Simulation summary

- TiTaN [#156]: PBEsol bulk modulus B 247 GPa
- Al3GaSb4 [#215]: PET-OMAD-S (machine-learned potential) bulk modulus B 47 GPa
- AgMo3 [Pm-3m]: LDA bulk modulus B 257 GPa
- K4SeS [#123]: PBEsol bulk modulus B 19 GPa
- BaAl4 [#69]: PBEsol bulk modulus B 55 GPa
- Ti2VCN2 [#107]: PET-OMAD-S (machine-learned potential) bulk modulus B 270 GPa
- TiIrSn [F-43m]: r2SCAN bulk modulus B 158 GPa
- Be3ZnSe4 [#215]: PBEsol bulk modulus B 76 GPa
- Mg3Sb2 [#12]: PET-OMAD-S (machine-learned potential) bulk modulus B 45 GPa; vs experiment: Mg3Sb2 (trigonal CaAl2Si2-type, P-3m1): bulk modulus 38 GPa (300 K, equation of state fit to powder XRD)
- zinc blende ZnS [#216], pressure: 10 GPa: PET-OMAD-S (machine-learned potential) bulk modulus B 120 GPa; vs experiment: ZnS (zincblende, F-43m) at ambient pressure: bulk modulus 77.6 GPa
- LiCu2Zn [Fm-3m]: PET-OMAD-S (machine-learned potential) bulk modulus B 92 GPa
- KRh2Sb2 [I4/mmm]: r2SCAN bulk modulus B 40 GPa